We ran r²SCAN on trigonal CaVSeO6 (space group P-31c, #163) and found that its Curie–Weiss temperature is -82 K.
When AgMn6(P3O10)(P2O7)2 (space group P21/m) is calculated with r²SCAN+U, the Curie–Weiss temperature is -5.6 K.
We ran r²SCAN+rVV10 on rhombohedral K2MnZr3S8 (space group R3m, #160) and found that its Curie–Weiss temperature is -43 K.
We ran r²SCAN on K2AgCaF6 (space group P4/mmm) and found that its Curie–Weiss temperature is 292 K.
When cubic EuSn3 (space group Pm-3m, #221) is calculated with r²SCAN+U, the Curie–Weiss temperature is -108 K and the maximum spin-wave velocity is 4.1 km/s.
When orthorhombic CdZnNi2F8 (space group Cmmm, #65) is calculated with r²SCAN+U, the Curie–Weiss temperature is -16 K.
When TlCaFeBr5 (space group C2/c) is calculated with r²SCAN+U+rVV10, the Curie–Weiss temperature is -2.0 K.
We ran r²SCAN+U on cubic Co4B6O13 (space group I-43m, #217) and found that its Curie–Weiss temperature is -74 K. In experiments on Co4B6O13 (I-43m), the Curie-Weiss temperature is -190 K (fitted above 100 K, from the magnetic susceptibility, on a single crystal).
We ran r²SCAN on cubic Co3FeS4 (space group P-43m, #215) and found that its Curie–Weiss temperature is -771 K.
When monoclinic Sc2Cr2O7 (space group C2/m, #12) is calculated with r²SCAN, the Curie–Weiss temperature is -219 K.
We ran r²SCAN on hexagonal Ti2Co3Ge (space group P63/mmc, #194) and found that its Curie–Weiss temperature is 23 K.
When monoclinic Ag5Mn2F12 (space group C2/m, #12) is calculated with r²SCAN+U, the Curie–Weiss temperature is 66 K.
When Rb3NiO2 (space group P42/mnm) is calculated with r²SCAN+rVV10, the Curie–Weiss temperature is 0.41 K.
When monoclinic KGdP4O12 (space group P21/c, #14) is calculated with r²SCAN, the Curie–Weiss temperature is -0.076 K.
When trigonal CsYVBr6 (space group P312, #149) is calculated with r²SCAN+U+rVV10, the Curie–Weiss temperature is 1.4 K.
We ran r²SCAN on tetragonal Y2MnInC (space group P4/mmm, #123) and found that its Curie–Weiss temperature is -711 K and its maximum spin-wave velocity is 93 km/s.